DFT results

r2SCAN meta-GGA predicts that tetragonal Sc4SbTe3 (space group I4/mmm, #139) has an atomic volume of 25.5 A^3/atom.
rigid-ion Morse (force field) gives ZrO2 (space group P42/nmc) (+1% biaxial strain in the (100) plane) an atomic volume of 11.1 A^3/atom. In the lab, unstrained ZrO2 (P42/nmc) shows a volume of 11.13 Å³/atom (diffraction).
r2SCAN+D3(BJ) gives orthorhombic GeSiC (space group Ima2, #46) (at a pressure of 3 GPa) an atomic volume of 13.1 A^3/atom.
r2SCAN meta-GGA predicts that La4Al4SeS (space group C2/m) has an atomic volume of 26.4 A^3/atom.
AM05 gives triclinic TeSe (space group P1, #1) an atomic volume of 28.5 A^3/atom.
r2SCAN meta-GGA gives rhombohedral intermetallic ScZr3Ru4 (space group R-3m, #166) an atomic volume of 17.1 A^3/atom.
MACE-MPA-0 (machine-learned potential) gives orthorhombic TiV2O4 (titanium vanadium oxide) (space group Imma, #74) (remark: doubtful) an atomic volume of 11.4 A^3/atom.
r2SCAN meta-GGA gives orthorhombic bismuth orthovanadate (BiVO4) (space group Cmcm, #63) an atomic volume of 16.0 A^3/atom. In the lab, BiVO4 (Pbcn) shows a volume of 13.44 Å³/atom (diffraction).
r2SCAN meta-GGA predicts that hexagonal intermetallic La3IrPt2Sn3 (space group P-62m, #189) has an atomic volume of 23.6 A^3/atom.
r2SCAN+rVV10 predicts that monoclinic Tl2BaPuCl8 (thallium barium plutonium chloride) (space group P2/m, #10) has an atomic volume of 29.9 A^3/atom.
r2SCAN meta-GGA gives tetragonal barium triselenide (BaSe3) (space group P-421m, #113) an atomic volume of 29.0 A^3/atom. When it is measured, the volume is 28.15 Å³/atom (diffraction).
r2SCAN meta-GGA predicts that tetragonal intermetallic Sc4MgPt5 (space group P4/mmm, #123) has an atomic volume of 17.3 A^3/atom.
r2SCAN meta-GGA gives tetragonal ErPS4 (space group I41/acd, #142) an atomic volume of 22.5 A^3/atom. Experiment gives it a volume of 22.22 Å³/atom (diffraction).
DFT (PBEsol) predicts that monoclinic La8Zn7C8Sb (space group Cm, #8) has an atomic volume of 19.8 A^3/atom.
r2SCAN meta-GGA gives monoclinic ordered In1.5Ga3.5Sn (space group P2/m, #10) an atomic volume of 22.8 A^3/atom.
r2SCAN meta-GGA gives monoclinic intermetallic Mg8Rh2Zn (space group C2/m, #12) an atomic volume of 18.2 A^3/atom.